DFT results

RuSn₂ (I4/mcm) / r²SCAN+SOC / volume 19.6 Å³/atom [measured: volume = 19.37 Å³/atom (diffraction)]
Cs₃Ca₂PaTe₆ (C2/m) / r²SCAN+rVV10 / field gradient Vzz (Ca) 0.31 ×10²¹ V/m² / field gradient's asymmetry (Ca) 0.56 / quadrupole coupling size (Ca) 0.309 MHz / highest NQR line (Ca) 0.064 MHz / field gradient Vzz (Pa) 2.63 ×10²¹ V/m² / field gradient's asymmetry (Pa) 0.57
Y₂ZrZn (P4/mmm) / DFT (r2SCAN) / mean Bader basin volume (Y) 19.2 Å³ / mean Bader basin volume (Zr) 34.9 Å³ / mean Bader basin volume (Zn) 27.9 Å³
In₂Ti₂O₇ (C2/m), Al-for-Ti substitution / r²SCAN with HSE06 band edges / emission width at 300 K (electron capture at charge 0) 0.65 eV
Ba₅BeTa₂₄O₆₆ (P1) / DFT (r2SCAN) / formation energy -3.15 eV/atom
Sc4S (R-3m), neutral Sc vacancy, site 6c at 0 0 0.38, Sc-rich / DFT (r2SCAN) / unrelaxed formation energy 2.21 eV / change of net moment 0.4 μB
Ba₂InRhO₆ (Fm3̄m) / DFT (r2SCAN) / formation energy -2.02 eV/atom
CaLa2CrO6 (P-1) / r²SCAN+U and HSE06 / static dielectric constant 34.3
RbCaCuCl₄ (P2₁/m) / r²SCAN + spin-orbit coupling / r2SCAN gap with the coupling 3.18 eV
MoSi₂(110)/Si(111) contact with N dopant atoms on interfacial Si sites, 1.95×10¹⁴ per cm² / DFT (r2SCAN) (remark: another sort of site lies lower; the contact is strongly strained; an idealized interface; this method failed its lab check) / energy relative to the main interface site (in place of Si, in the interior of Si) 1.59 eV / energy relative to the main interface site (as an interstitial, in the interior of Si) 1.33 eV / energy relative to the main interface site (in place of Si, in the sixth atomic layer of Si) 1.52 eV / energy relative to the main interface site (in place of Si, in the third atomic layer of Si) 1.41 eV / energy relative to the main interface site (in place of Si, in the first atomic layer of Si) 1.43 eV / energy relative to the main interface site (in place of Si, in the first atomic layer of MoSi2) 0.00 eV
InP₂S₆ (R3), at 600 K / r²SCAN+rVV10 (remark: metallic, and in good metals electrons carry most of the heat; the lattice part leaves out scattering by electrons, so may be too high) / lattice thermal conductivity (a) 1.6 W/(m K) / lattice thermal conductivity (b) 1.6 W/(m K) / lattice thermal conductivity (c) 0.51 W/(m K)
Y4InSi3 (Pmm2) / DFT (r2SCAN) / unscreened plasma energy of free electrons 3.43 eV / least unscreened plasma energy over polarisations 1.89 eV / lowest plasmon 14.08 eV / sunlight absorbed by an opaque piece 53 % / daylight through a 10 nm film 32 % / width of hyperbolic range 0.00 eV
Ag₄Mn₃Te₈ (R3̄m), Bi-for-Mn substitution, 1 in 6 / DFT-LDA / density of states within about 0.4 eV of the Fermi level 0.491 states/eV per atom / spin polarisation near the Fermi level 39.39 % / net spin moment of the cell 17.98 μB / largest spin moment on one atom 4.168 μB
Ba₃AcS₄ (Cmmm) / r²SCAN+rVV10 / states at Fermi level with spin-orbit coupling 0.25 per eV per atom
Ag₂GaAlO₄ (I4̄), holes / HSE06 + spin-orbit coupling / highest power factor over relaxation time (300 K) 26 ×10¹⁰ W/(m K² s) / highest power factor over relaxation time (600 K) 34 ×10¹⁰ W/(m K² s) / highest power factor over relaxation time (900 K) 33 ×10¹⁰ W/(m K² s)
Ni2GeSi (Pmn21) / DFT (r2SCAN) / volume 12.6 Å³/atom
CrB-type YSi / DFT (r2SCAN) / electron phonon coupling lambda 0.26 / three lowest branches share of lambda 34 % / superconducting temperature 0.00 K / superconducting temperature anisotropic 0.00 K / Sommerfeld coefficient with phonon enhancement 2.8 mJ/(K² mol of formula units) / states of both spins at Fermi level 0.47 per eV per atom
Ca5MgTe6 (C2/m), Al on Mg's site / r²SCAN+rVV10 with HSE06 band edges / zero phonon line (hole capture at charge 0) 1.29 eV / relaxation energy (hole capture at charge 0) 0.33 eV / mean phonon energy (hole capture at charge 0) 16 meV / lower bound on the Huang Rhys factor (hole capture at charge 0) 20.5 / classical barrier to nonradiative capture (hole capture at charge 0) 0.70 eV / emission peak if radiative (hole capture at charge 0) 0.96 eV
InMo2Se4 (R-3m), spin-orbit: if heavy / r²SCAN with the coupling to phonons / Sommerfeld coefficient γ in r2SCAN, with any correction for spin-orbit coupling 13.62 mJ/(mol K²)
Tb3SnB (Pm-3m), (210) surface / DFT (r2SCAN) / surface energy 1.37 J/m2
Pm-3m NiAl(110) on P63mc AlN(10-10) / r²SCAN+rVV10 (remark: this method failed a lab check: work of separation) / work of separation 2.05 J/m²
MnCoSi2 (P21) / SOGGA / density of states within about 0.2 eV of the Fermi level 0.768 states/eV per atom
Fe6Al2C (Fm-3m) / DFT (r2SCAN) / volume 11.5 Å³/atom
FeC₂N₂SeS (Cm) / OFR2 (remark: not the ground state) / largest spin moment on one atom 3.408 μB
CsCdPuTe3 (Cmcm) / r²SCAN+rVV10 / nearest neighbours (Cd–Te) 2.80 Å / nearest neighbours (Pu–Te) 3.17 Å / nearest neighbours (Cs–Te) 3.81 Å
Rb3Pu(AsO4)2 (C2/m) / DFT (r2SCAN) / magnetic moment 0.00 μB/atom
CsAg2F6 (R-3) / r²SCAN + spin-orbit coupling / r2SCAN gap with the coupling 0.65 eV
Tl₂Ba₂AgO₆ (C2/m) / DFT (r2SCAN) / daylight through a 10 nm film 82 % / width of hyperbolic range 0.76 eV / mean interband ε2 from 800 to 2500 nm 1.8
MnIr₄Ga₃ (Pmmm) / DFT (r2SCAN) / states at Fermi level with spin-orbit coupling 0.19 per eV per atom
KFeSe₂ (C2/c) / DFT (r2SCAN) / density 3.74 g/cm³ / energy above competing phases 45 meV/atom / cohesive energy 3.53 eV/atom
BeSiS3 (C222), bands: hse06, direction: fastest, kelvin: 300, field: 20, length: 50 / ensemble Monte Carlo (on r²SCAN's valleys corrected by HSE06) / maximum drift velocity of electrons 1.44 10⁷ cm/s / field at which electrons reach 90% of their maximum velocity 89 kV/cm / fall of the electrons' velocity between the field of its maximum and twice that field 13 % / drift velocity of electrons at 20 kV/cm 0.57 10⁷ cm/s / mean energy of electrons at 20 kV/cm 0.044 eV / mean velocity of electrons over their first 50 nm at 20 kV/cm 0.49 10⁷ cm/s
VNbMo₆ (P4/mmm) / DFT (r2SCAN) / resistivity at 300 K 5.8 μΩ cm